Calculations on Sc5CS5 (space group C2/m) with r2SCAN yield a C46 of 2.0 GPa.
With r2SCAN, we obtain for BaMg5Au3 (space group Cmcm) a Ba 5d PDOS at EF (states/eV/Ba atom) of 1.12 and an Au 5d PDOS at EF (states/eV/Au atom) of 0.048.
Calculations on TiRuIrGa (space group F-43m) with r2SCAN yield a mean phonon frequency of 197 cm⁻¹, a Debye temperature from the mean phonon frequency of 377 K, a widest gap in the phonon density of states of 14 cm⁻¹, a ZPE of 36.6 meV/atom and a heat capacity per unit mass at constant volume and 298 K of 0.224 J/g·K.
Calculations on Na2Er2O(BO3)2 (space group P21/c) with r²SCAN shifted to the HSE06 gap (remark: 4f levels left out) yield a threshold energy for direct absorption of 1 per micrometer of 6.41 eV, a theoretical absorption threshold measured from the band-gap energy of 0.26 eV, a threshold energy for direct absorption of 10 per micrometer of 7.46 eV, an optical absorption coefficient for vertical transitions at a wavelength of 589 nm of 0.00 per μm and a limiting efficiency of a 0.5-micrometre-thick solar cell based on the direct absorption spectrum of 0.0 %.
With r²SCAN+U, we obtain for Ca2BiCrO6 (space group P21/m) (at T = 300 K) an intragrain lattice thermal conductivity along a for a grain size of 100 nm of 2.4 W/m·K, an intragranular κ_lat along the b axis (grain size 100 nm) of 3.0 W/m·K and an intragranular κ_lat along the c axis (grain size 100 nm) of 2.6 W/m·K.
With r2SCAN, we obtain for KAsH2 (space group Pmmn) an n-type DOS effective mass of 0.62 m_e, an effective density of states in the conduction band at 300 K of 1.2e+19 cm^-3, an E_CB2 − E_CB1 of 0.00 eV, a hole effective mass of 0.72 m_e, a density of states effective mass of holes of 0.98 m_e and an effective density of states in the valence band at 300 K of 2.4e+19 cm^-3.
With r2SCAN, we obtain for RhAl4 (space group C2/c) a Rh 4d PDOS at EF (states/eV/Rh atom) of 0.18 and an Al 3p PDOS at EF (states/eV/Al atom) of 0.16.
With r2SCAN, we obtain for SmIrSb (space group Pnma) an unscreened Drude plasma frequency ħω_p of 3.51 eV, a minimum unscreened plasma energy over polarizations of 2.82 eV, a lowest plasmon energy of 16.55 eV, a solar-weighted absorptance of an optically thick sample of 51 %, a VLT (10 nm film) of 36 % and a width of the hyperbolic region of 0.00 eV.
With r2SCAN, we obtain for CrMnRhZn (space group F-43m) a plasma frequency of 4.68 eV, a √⟨v_F²⟩ of 5.77 ×10⁵ m/s, a ρλ of 13.3 ×10⁻¹⁶ Ω m² and a charge-current spin polarization Pj of 54 %.
With r2SCAN, we obtain for PdAg4Au3 (space group C2/m) (remark: metallic, and in good metals electrons carry most of the heat) a Pugh ratio (K/G) of 4.34, a longitudinal wave velocity of 3.52 km s⁻¹, a transverse elastic wave velocity vt of 1.48 km s⁻¹, a mean sound velocity vm of 1.67 km s⁻¹, a θ_Debye of 193 K and a minimal lattice thermal conductivity (k_min) of 0.54 W/m·K.
With r²SCAN+U, we obtain for MgInVO4 (space group P4122) an ω_max of 703 cm⁻¹, a mean phonon frequency of 372 cm⁻¹, a Debye temperature from the mean phonon frequency of 713 K, a widest gap in the phonon density of states of 24 cm⁻¹, a ZPE of 69.1 meV/atom and a heat capacity per unit mass at constant volume and 298 K of 0.519 J/g·K.
Calculations on ordered K0.25Na0.75F (space group Cmmm) with r2SCAN yield a formation energy relative to the convex hull of 47 meV/atom, a cohesive energy (E_coh) of 3.85 eV/atom and a ρ of 2.76 g cm⁻³.
With HSE06 + spin-orbit coupling, we obtain for holes in SbSBr (space group Pnma) a Seebeck coefficient (1e+18 cm⁻³ doping, 900 K) of 765 μV/K, a Seebeck coefficient (1e+19 cm⁻³ doping, 900 K) of 567 μV/K, a Seebeck coefficient (1e+20 cm⁻³ doping, 900 K) of 372 μV/K and a Seebeck coefficient (1e+21 cm⁻³ doping, 900 K) of 194 μV/K.
Calculations on Mo4Ni2C (space group Fd-3m) with r2SCAN yield a resistivity temperature coefficient α at 300 K of 0.38 % per K, a specific electrical resistance at 77 K of 7.4 uOhm cm, a ρ_wire (8 nm, 300 K, best of three axes) of 65 uOhm cm, a current-weighted electron mean free path at 300 K of 2.4 nm, a Drude relaxation time at 300 K of 6.8 fs and an electronic thermal conductivity LσT at 300 K (Wiedemann–Franz) of 14 W/m·K.
Calculations on BaCuCl3 (space group Cmcm) with r²SCAN+rVV10 yield an elastic shear modulus of 15 GPa and an E of 40 GPa.
With r2SCAN, we obtain for WNb5 (space group C2/m) a wavenumber of the lowest-lying optical phonon at the Brillouin zone centre (negative if imaginary) of 129.6 cm⁻¹.
With r2SCAN, we obtain for Li3TaO4 (space group P2/c) a mean linear CTE at 300 K of 19.6 ×10⁻⁶ K⁻¹, a mean linear CTE at 300 K (full QHA) of 22.0 ×10⁻⁶ K⁻¹, a thermodynamic Gruneisen parameter (300 K) of 1.68, a thermal pressure coefficient at 300 K of 5.6 MPa/K, a volumetric expansion from zero-point vibrations relative to the static lattice of 1.54 % of volume and an equilibrium volume at 300 K of 9.54 A^3/atom. Experimentally, Li3TaO4 (C2/c) has a volume of 9.43 Å³/atom (293 K, diffraction).
Calculations on In4Se2S (space group Pnnm) (temperature: 300, bands: hse06, carriers: electrons, doping: 19) with perturbation theory (r²SCAN) yield a high-frequency dielectric constant ε∞ used in the AMSET calculation of 12.3.
With r²SCAN+rVV10, we obtain for BaZnS2 (space group Pnma) a ΔEf of -1.7 eV/atom.
Calculations on La2Zr2O7 (space group C2/m) with evGW0@r²SCAN yield a theoretical VBM–CBM gap of 6.0 eV.
Calculations on Ag2BeGeSe4 (space group I-4) with r²SCANh yield a theoretical smallest direct gap of 1.77 eV, a theoretical Eg^SOC of 1.72 eV, a ρ of 5.55 g cm⁻³ and an energy relative to competing phases of 4 meV/atom.
Calculations on Ba2Sr6RhPd (space group Fm-3m) with r2SCAN yield a formation energy relative to the convex hull of 42 meV/atom, a cohesive energy (E_coh) of 2.64 eV/atom and a ρ of 3.68 g cm⁻³.
With r2SCAN, we obtain for Hf2N2Se (space group P63/mmc) a ΔEf of -2.0 eV/atom.
With r2SCAN, we obtain for La2Rh4Ga3Ge (space group P-4m2) a real part of the dielectric function at 633 nm of -0.81 and an imaginary part of the dielectric constant at a wavelength of 633 nm of 19.